compound & symmetry & measured & method & remark & result \\
\hline
F$_5$Ir & C222$_1$ & - & r2SCAN & - & largest atomic moment 0.84 μB; magnetisation 0.00 T; lead of parallel spins over the best other order -1 meV per magnetic atom \\
LiMn$_2$O$_4$ & Pmc2$_1$ & - & r²SCAN+U & the magnetic order is undecided & largest atomic moment 3.32 μB; magnetisation 1.20 T; lead of parallel spins over the best other order 1 meV per magnetic atom \\
Ba$_9$Cr$_8$O$_{30}$Si$_4$ & R32 & - & r²SCAN+U & - & largest atomic moment 2.37 μB; magnetisation 0.00 T; lead of parallel spins over the best other order -76.4 meV per magnetic atom \\
CuF$_2$O$_2$Si & Imma & - & r²SCAN+rVV10 & - & largest atomic moment 0.71 μB; magnetisation 0.00 T; lead of parallel spins over the best other order -15 meV per magnetic atom \\
CrHfO$_5$Sc & Cmc2$_1$ & - & PBE & - & largest atomic moment 2.34 μB; magnetisation 0.00 T; lead of parallel spins over the best other order 0.0 meV per magnetic atom \\
Fe$_5$Li$_2$O$_8$ & C2/m & - & r2SCAN & - & largest atomic moment 3.69 μB; magnetisation 0.31 T; size of the spin polarisation at Fermi level 100 %; lead of parallel spins over the best other order -288 meV per magnetic atom \\
Ruddlesden-Popper Fe$_3$O$_{10}$Sr$_4$ & - & - & r2SCAN & the magnetic order is undecided & largest atomic moment 3.29 μB; magnetisation 0.67 T; size of the spin polarisation at Fermi level 42 %; lead of parallel spins over the best other order 1 meV per magnetic atom \\
As$_3$CSc$_5$ & P6$_3$/mcm & - & r2SCAN & the magnetic order is undecided & largest atomic moment 0.14 μB; magnetisation 0.03 T; size of the spin polarisation at Fermi level 4 %; lead of parallel spins over the best other order 1 meV per magnetic atom \\
BLi$_2$Ni$_6$ & P4/mmm & - & r2SCAN & - & largest atomic moment 0.77 μB; magnetisation 0.28 T; size of the spin polarisation at Fermi level 63 %; lead of parallel spins over the best other order 9 meV per magnetic atom \\
Ag$_3$Cl$_{10}$Co$_2$ & R$\bar{3}$ & - & r²SCAN+U & the magnetic order is undecided & largest atomic moment 2.44 μB; lead of parallel spins over the best other order 2 meV per magnetic atom \\
CrKSe$_2$ & R$\bar{3}$m & saturation moment per atom 0.6825 μB (in a saturating field, 2 K, vibrating-sample magnetometry) & r2SCAN & the magnetic order is undecided & largest atomic moment 3.01 μB; magnetisation 0.37 T; lead of parallel spins over the best other order 0.0 meV per magnetic atom \\
O$_4$ScU & I4$_1$/amd & - & PBEsol & - & largest atomic moment 0.86 μB; magnetisation 0.17 T; size of the spin polarisation at Fermi level 100 %; lead of parallel spins over the best other order 32 meV per magnetic atom \\
HfScTi & Pmmn & - & r2SCAN & - & largest atomic moment 0.77 μB; magnetisation 0.00 T; size of the spin polarisation at Fermi level 0.0 %; lead of parallel spins over the best other order -3 meV per magnetic atom \\
Co2P & Pnma & - & r2SCAN & - & largest atomic moment 1.31 μB; magnetisation 0.00 T; size of the spin polarisation at Fermi level 0.0 %; lead of parallel spins over the best other order -39 meV per magnetic atom \\
As$_2$Nd$_5$Te & I4/mcm & - & PBE & 4f moments left out & largest atomic moment 0.02 μB; magnetisation 0.02 T; size of the spin polarisation at Fermi level 7 % \\
doubly ordered perovskite NaNiO$_6$WY & - & - & r²SCAN+U & - & largest atomic moment 1.70 μB; magnetisation 0.00 T; lead of parallel spins over the best other order -4 meV per magnetic atom \\
CoH$_2$O$_2$ & C2/m & - & r²SCAN+U+rVV10 & - & largest atomic moment 2.64 μB; magnetisation 0.00 T; lead of parallel spins over the best other order -1 meV per magnetic atom \\
CeTl & Cmcm & - & r2SCAN & - & largest atomic moment 1.10 μB; magnetisation 0.23 T; size of the spin polarisation at Fermi level 54 %; lead of parallel spins over the best other order 15 meV per magnetic atom \\
MnO$_4$Sb & I4$_1$md & - & r2SCAN & - & largest atomic moment 3.41 μB; magnetisation 0.71 T; size of the spin polarisation at Fermi level 100 %; lead of parallel spins over the best other order 56.2 meV per magnetic atom \\
FeLa$_2$LiO$_6$ & R$\bar{3}$ & - & r2SCAN & - & largest atomic moment 2.37 μB; magnetisation 0.00 T; lead of parallel spins over the best other order -12 meV per magnetic atom \\
AlMg$_2$Ru$_2$ & I4/mmm & - & PBEsol & the magnetic order is undecided & largest atomic moment 0.32 μB; magnetisation 0.11 T; size of the spin polarisation at Fermi level 6 %; lead of parallel spins over the best other order 0.0 meV per magnetic atom \\
BaRh$_2$ & P6/mmm & - & PBE & - & largest atomic moment 0.56 μB; magnetisation 0.18 T; size of the spin polarisation at Fermi level 5 %; lead of parallel spins over the best other order 1 meV per magnetic atom \\
AgCs$_2$F$_6$Li & P$\bar{3}$m1 & - & r2SCAN & the magnetic order is undecided & largest atomic moment 0.92 μB; magnetisation 0.13 T; lead of parallel spins over the best other order 0.0 meV per magnetic atom \\
AlCoFeSi & F$\bar{4}$3m & - & r2SCAN & - & largest atomic moment 0.65 μB; magnetisation 0.00 T; size of the spin polarisation at Fermi level 0.0 %; lead of parallel spins over the best other order -19 meV per magnetic atom \\
HfCr2 & P63/mmc & - & r2SCAN & - & largest atomic moment 2.07 μB; magnetisation 0.03 T; size of the spin polarisation at Fermi level 11 %; lead of parallel spins over the best other order -18 meV per magnetic atom \\
F$_4$LiNi & I4$_1$md & - & r²SCAN+U & - & largest atomic moment 0.98 μB; magnetisation 0.19 T; lead of parallel spins over the best other order 4.4 meV per magnetic atom \\
F$_6$KMn$_2$ & Cm & - & r²SCAN+U & - & largest atomic moment 4.07 μB; magnetisation 0.70 T; lead of parallel spins over the best other order 17 meV per magnetic atom \\
B$_2$Co$_3$Ni & Fmm2 & - & r2SCAN & - & largest atomic moment 1.50 μB; magnetisation 0.00 T; size of the spin polarisation at Fermi level 0.0 %; lead of parallel spins over the best other order -29 meV per magnetic atom \\
HO$_4$V$_2$ & Pmc2$_1$ & - & r²SCAN+U & - & largest atomic moment 1.44 μB; magnetisation 0.52 T; lead of parallel spins over the best other order 7 meV per magnetic atom \\
Br$_4$FeK$_2$ & P$\bar{1}$ & - & r²SCAN+U+rVV10 & - & largest atomic moment 3.53 μB; magnetisation 0.00 T; lead of parallel spins over the best other order -1 meV per magnetic atom \\
Cs$_3$CuO$_3$ & P$\bar{6}$2m & - & PBE & - & largest atomic moment 0.70 μB; magnetisation 0.00 T; lead of parallel spins over the best other order -4 meV per magnetic atom \\
FeO & P4$_2$/mmc & FeO (Fm-3m): ordered moment 4.03 μB (for Fe, for the composition Fe₀.₉₉O, at 8 K, by neutron diffraction, on a powder) & HSE06 & - & largest atomic moment 3.41 μB; magnetisation 0.00 T; lead of parallel spins over the best other order -80 meV per magnetic atom \\